At the HSE level, tetragonal FeIn(AsO4)2 (space group #119) shows a highest Fe on-site moment magnitude within atom-centered spheres of 4.17 μB.
At the HSE level, orthorhombic FePO4 (space group #20) shows a highest Fe on-site moment magnitude within atom-centered spheres of 3.89 μB and a highest O on-site moment magnitude within atom-centered spheres of 0.12 μB. Measurements on FePO4 (Pnma) find an ordered moment of 4.15 μB (for Fe, at 2 K, by neutron diffraction, on a powder).
At the HSE level, monoclinic Fe2V(PO4)3 (space group #15) shows a highest Fe on-site moment magnitude within atom-centered spheres of 4.01 μB and a highest V on-site moment magnitude within atom-centered spheres of 1.60 μB.
At the HSE level, monoclinic ordered Rb0.5K0.5F3 (space group #12) shows a highest F on-site moment magnitude within atom-centered spheres of 0.57 μB.
According to HSE, orthorhombic NaCrHfO4 (space group #74) has a highest Cr on-site moment magnitude within atom-centered spheres of 2.51 μB.
At the HSE level, monoclinic K3FeO3 (space group #12) shows a highest Fe on-site moment magnitude within atom-centered spheres of 3.69 μB and a highest O on-site moment magnitude within atom-centered spheres of 0.22 μB.
According to HSE, monoclinic Na2Co2F7 (space group #12) has a highest Co on-site moment magnitude within atom-centered spheres of 3.21 μB and a highest F on-site moment magnitude within atom-centered spheres of 0.10 μB.
According to HSE, monoclinic Sc2NiSi2 (space group #12) has a highest Sc on-site moment magnitude within atom-centered spheres of 0.20 μB.
According to HSE, rhombohedral AcMo3(BO3)4 (space group #155) has a highest Mo on-site moment magnitude within atom-centered spheres of 1.73 μB.
According to HSE, NaNdFeWO6 (space group P21) (remark: 4f moments left out) has a highest Fe on-site moment magnitude within atom-centered spheres of 3.43 μB.
At the HSE level, triclinic Y2Co(SO4)2(TeO3)2 (space group #2) shows a highest Co on-site moment magnitude within atom-centered spheres of 2.63 μB.
According to HSE, tetragonal Tl2MgCrF6 (space group #139) has a highest Cr on-site moment magnitude within atom-centered spheres of 3.16 μB.
At the HSE level, monoclinic Pb5Cu(SeO3)4Cl4 (space group #15) shows a highest Cu on-site moment magnitude within atom-centered spheres of 0.77 μB.
According to HSE, CuMnVO4 (space group Cmcm) has a highest Mn on-site moment magnitude within atom-centered spheres of 4.24 μB.
According to HSE, monoclinic Ba3Mn2V4O14F2 (space group #12) has a highest Mn on-site moment magnitude within atom-centered spheres of 4.25 μB.
At the HSE level, (O2)PtF6 (space group R-3) shows a highest Pt on-site moment magnitude within atom-centered spheres of 0.60 μB, a highest O on-site moment magnitude within atom-centered spheres of 0.43 μB and a highest F on-site moment magnitude within atom-centered spheres of 0.12 μB.
According to HSE, CrSnVO6 (space group P42nm) has a highest Cr on-site moment magnitude within atom-centered spheres of 2.42 μB.
According to HSE, triclinic RaCuP2O7 (space group #2) has a highest Cu on-site moment magnitude within atom-centered spheres of 0.79 μB.
At the HSE level, monoclinic Ag3AuCl8 (space group #12) shows a highest Ag on-site moment magnitude within atom-centered spheres of 0.40 μB and a highest Cl on-site moment magnitude within atom-centered spheres of 0.25 μB.
According to HSE, orthorhombic Sr2YGaCr2O7 (space group #46) has a highest Cr on-site moment magnitude within atom-centered spheres of 2.79 μB.
According to HSE, tetragonal Sr5Mn5O13 (space group #83) has a highest Mn on-site moment magnitude within atom-centered spheres of 3.20 μB.
According to HSE, orthorhombic Ba7Mn8V2O10F23 (space group #65) has a highest Mn on-site moment magnitude within atom-centered spheres of 4.27 μB.
At the HSE level, tetragonal CaRuBN (space group #129) shows a highest Ru on-site moment magnitude within atom-centered spheres of 1.07 μB.
According to HSE, orthorhombic Ca2CoPdO5 (space group #36) has a highest Co on-site moment magnitude within atom-centered spheres of 2.43 μB.
At the HSE level, monoclinic Sr2TaVO6 (space group #14) shows a highest V on-site moment magnitude within atom-centered spheres of 1.50 μB.
According to HSE, monoclinic K3Li2ZnF8 (space group #12) has a highest F on-site moment magnitude within atom-centered spheres of 0.47 μB.
At the HSE level, monoclinic KGeWO5 (space group #15) shows a highest W on-site moment magnitude within atom-centered spheres of 0.42 μB.
At the HSE level, ZnNbF6 (space group C2/m) shows a highest Nb on-site moment magnitude within atom-centered spheres of 0.50 μB.
At the HSE level, monoclinic FeGaSbO6 (space group #15) shows a highest Fe on-site moment magnitude within atom-centered spheres of 4.07 μB and a highest O on-site moment magnitude within atom-centered spheres of 0.50 μB.
At the HSE level, tetragonal ordered Cs0.75Na0.25O2 (space group #121) shows a highest O on-site moment magnitude within atom-centered spheres of 0.33 μB.
At the HSE level, VOF2 (space group P21/c) shows a highest V on-site moment magnitude within atom-centered spheres of 0.74 μB and a highest O on-site moment magnitude within atom-centered spheres of 0.12 μB.
At the HSE level, K2CoCl4F2 (space group C2/m) shows a highest Co on-site moment magnitude within atom-centered spheres of 1.15 μB.